DFT results

r²SCAN+rVV10 run on monoclinic Br8K2PbPu in P2/m, monoclinic finished: average volume per atom = 37.2 Å³ per atom
HSE06 run on orthorhombic GeSi in Iba2, orthorhombic finished: average volume per atom = 19.5 Å³ per atom
r²SCAN run on orthorhombic Co3Ga9Sm2 in Cmcm, orthorhombic finished: average volume per atom = 15.7 Å³ per atom
SevenNet-0 (machine-learned potential) run on trigonal N2TaW in P31m, trigonal (remark: doubtful: it relaxed to a cell whose proportions differ from the given one's by over 8%) finished: average volume per atom = 11.2 Å³ per atom
MACE-MPA-0 (machine-learned potential) run on tetragonal TaW8 in I4/mmm, tetragonal finished: average volume per atom = 16.2 Å³ per atom
r²SCAN run on monoclinic AlAsB5P5 in Pm, monoclinic, under uniaxial strain of -1% in the [010] direction finished: average volume per atom = 13.3 Å³ per atom
MACE-MPA-0 (machine-learned potential) run on monoclinic Co10NbV in C2/m, monoclinic finished: average volume per atom = 11.5 Å³ per atom
r²SCAN run on orthorhombic AlCa2 in Pnma, orthorhombic finished: average volume per atom = 30.6 Å³ per atom
r²SCAN run on trigonal Al2O13Si2Ti2Zr in P312, trigonal finished: average volume per atom = 11.3 Å³ per atom
vdW-DF-cx run on orthorhombic Cu2RbS4V in Ama2, orthorhombic finished: average volume per atom = 22.1 Å³ per atom; vs experiment: volume = 22.71 Å³/atom (293 K, diffraction)
r²SCAN run on NiPu2ZrS5 in Cmc21 finished: average volume per atom = 19.6 Å³ per atom
PET-MAD-S 1.6+D3(BJ) (machine-learned potential) run on triclinic C5H10N2O7P2 in P-1, triclinic, at p = 4 GPa finished: average volume per atom = 7.9 Å³ per atom; vs experiment: C5H10N2O7P2 (P-1) at ambient pressure: volume = 9.14 Å³/atom (298 K, diffraction)
r²SCAN run on tetragonal AgGa2Zr2 in P4/mbm, tetragonal finished: average volume per atom = 18.6 Å³ per atom
PBEsol run on rhombohedral Al2CaP2 in R-3m, rhombohedral finished: average volume per atom = 21.0 Å³ per atom
r²SCAN+D3(BJ) run on triclinic C16H10HgN4O2 in P-1, triclinic, at p = 4 GPa finished: average volume per atom = 8.8 Å³ per atom; vs experiment: C16H10HgN4O2 (P-1) at ambient pressure: volume = 10.44 Å³/atom (85 K, diffraction)
r²SCAN+rVV10 run on monoclinic BaI4Sn in C2/m, monoclinic finished: average volume per atom = 46.0 Å³ per atom
r²SCAN run on trigonal OSn2 in P-3m1, trigonal finished: average volume per atom = 19.7 Å³ per atom
LAK run on hexagonal LaOs2 in P63/mmc, hexagonal finished: average volume per atom = 20.0 Å³ per atom; vs experiment: LaOs2 (Fd-3m): volume = 19.29 Å³/atom (diffraction)
r²SCAN+rVV10 run on double perovskite Cl6Cs2LaNa finished: average volume per atom = 32.3 Å³ per atom
SevenNet-0 (machine-learned potential) run on TaMo7 in P4/mmm, -2.4% uniaxial strain along [110] finished: average volume per atom = 16.1 Å³ per atom
r²SCAN run on monoclinic Mg3Nb2O8 in C2/m, monoclinic finished: average volume per atom = 11.8 Å³ per atom
r²SCAN run on hexagonal AlFeS7Tb3 in P63, hexagonal finished: average volume per atom = 20.6 Å³ per atom
r²SCAN+D3(BJ) run on tetragonal Al2La4O in I4/mmm, tetragonal finished: average volume per atom = 28.4 Å³ per atom
PBEsol run on orthorhombic Al2O4Sr in Pnma, orthorhombic finished: average volume per atom = 10.1 Å³ per atom; vs experiment: Al2O4Sr (P21): volume = 13.71 Å³/atom (diffraction)